{"formula": "Cr (A12 (αMn type), I-43m, 58 atoms per cell)", "source": "experimental", "unit-cell volume [Å³]": 666.5}
{"formula": "Tl4SnTe3 (I4/mcm, 32 atoms per cell)", "source": "experimental", "unit-cell volume [Å³]": 1012}
{"formula": "Fe3Pt (L1_2, Pm-3m, 4 atoms per cell)", "source": "experimental", "unit-cell volume [Å³]": 52.73}
{"formula": "ThBi2 (P4/nmm, Z = 2, diffraction)", "source": "experimental", "unit-cell volume [Å³]": 187.6}
{"formula": "Ga (Cmce, 8 atoms per cell, diffraction)", "source": "experimental", "unit-cell volume [Å³]": 155.8}
{"formula": "TaSi2 (C40, P6222, Z = 3)", "source": "experimental", "unit-cell volume [Å³]": 129.1}
{"formula": "ZrMo2 (Laves, Fd-3m, 24 atoms per cell)", "source": "experimental", "unit-cell volume [Å³]": 437.4}
{"formula": "ThPd2B2C (I4/mmm, 12 atoms per cell, polycrystal, powder X-ray diffraction)", "source": "experimental", "unit-cell volume [Å³]": 157.3}
{"formula": "H2SO4(H2O)4 (P-421c, 38 atoms per cell)", "source": "experimental", "unit-cell volume [Å³]": 355.6}
{"formula": "LiZnBP2O11 (P61, 96 atoms per cell, 293 K, diffraction)", "source": "experimental", "unit-cell volume [Å³]": 1217}
{"formula": "DyAl7Au3 (R-3c, hexagonal axes, 66 atoms per cell, diffraction)", "source": "experimental", "unit-cell volume [Å³]": 1170}
{"formula": "UPt4Ge12 (filled skutterudite, Im-3, 34 atoms per cell)", "source": "experimental", "unit-cell volume [Å³]": 633.6}
{"formula": "Na2Tm2B2TeO10 (P21/c, Z = 2, 293 K, diffraction)", "source": "experimental", "unit-cell volume [Å³]": 401.9}
{"formula": "Ca3GeCl2O4 (Pnma, Z = 4, 295 K, diffraction)", "source": "experimental", "unit-cell volume [Å³]": 691}
{"formula": "Ca (hcp, P63/mmc, 2 atoms per cell, 723 K)", "source": "experimental", "unit-cell volume [Å³]": 89.44}
{"formula": "Sr2RuO4 (K2NiF4 type, I4/mmm, 14 atoms per cell, 295 K)", "source": "experimental", "unit-cell volume [Å³]": 190.9}
{"formula": "Pr2Pt3Si5 (U2Co3Si5-type orthorhombic, Ibam, 40 atoms per cell, 300 K, powder XRD)", "source": "experimental", "unit-cell volume [Å³]": 697.5}
{"formula": "Y2B3C2 (Cmmm, Z = 2, diffraction)", "source": "experimental", "unit-cell volume [Å³]": 170.2}
{"formula": "Sc5Co2In4 (Pbam, 22 atoms per cell, single crystal, 296 K, single-crystal XRD)", "source": "experimental", "unit-cell volume [Å³]": 436.2}
{"formula": "BaAgAs (P63/mmc, Z = 2, powder XRD)", "source": "experimental", "unit-cell volume [Å³]": 163.9}
{"formula": "Li (A1, Fm-3m, 4 atoms per cell, produced by deformation at low temperature)", "source": "experimental", "unit-cell volume [Å³]": 85.77}
{"formula": "CoSi (cubic, P213, 8 atoms per cell)", "source": "experimental", "unit-cell volume [Å³]": 87.79}
{"formula": "Co3W (D019, Ni3Sn type, P63/mmc, 8 atoms per cell)", "source": "experimental", "unit-cell volume [Å³]": 92.72}
{"formula": "KAgF3 (Cmmm, 10 atoms per cell, diffraction)", "source": "experimental", "unit-cell volume [Å³]": 161}